Computed values

Heusler Rh₂MnGe
functional: r2SCAN
plasma frequency: 4.70 eV
root mean square (RMS) electron velocity on the Fermi surface: 6.51 ×10⁵ m/s
interconnect figure of merit ρλ: 15.5 ×10⁻¹⁶ Ω m²
current spin polarisation P: 91 %

Rb₂SrU₂S₇ [#139]
functional: r²SCAN+rVV10
conduction-band density-of-states effective mass: 11 m_0
effective density of states for electrons at T = 300 K: 9.1e+20 cm^-3
energy separation to the next conduction band of the same spin: 0.00 eV
m_h* (DOS): 26 m_0
valence band effective density of states N_v at 300 K: 3.3e+21 cm^-3
separation of the two highest valence bands in the VBM spin channel: 0.00 eV

Rb₂KCoF₆ [#12]
functional: r²SCAN+U shifted to the HSE06 gap
long-wavelength index of refraction: 1.48
optical dielectric constant: 2.18
n at 589 nm: 1.49
Δn (long-wavelength limit): 0.015
birefringence at 589 nm: 0.017
reciprocal dispersive power: 48

NaLi₂Ba₃H₉ [#164]
functional: r2SCAN
V/N: 14 Å^3/atom

ScRhCu₂ [#123]
functional: LDA
lowest optical-branch frequency at the BZ center (negative for an imaginary mode): 165.1 1/cm

U3O8 [Cmmm], +1.5% biaxial strain in the (010) plane
functional: PBEsol+SOC
remark: doubtful
computed band gap: 0.0 eV
measured: U3O8 (Amm2): band gap 1.89 eV (film, UV-vis spectroscopy)

MgLa₂ [#139]
functional: HSE06
remark: doubtful: it includes the strain energy of another functional's geometry
formation energy from the elements: -0.1 eV per atom

C₂₆H₁₈Br₂N₂Ni [#2]
functional: r²SCAN+rVV10
conduction-band density-of-states effective mass: 10 m_0
effective density of states for electrons at T = 300 K: 8.4e+20 cm^-3
energy offset of the second conduction band from the first: 0.71 eV
m_h* (DOS): 23 m_0
valence band effective density of states N_v at 300 K: 2.8e+21 cm^-3
energy separation between the two highest valence bands: 0.20 eV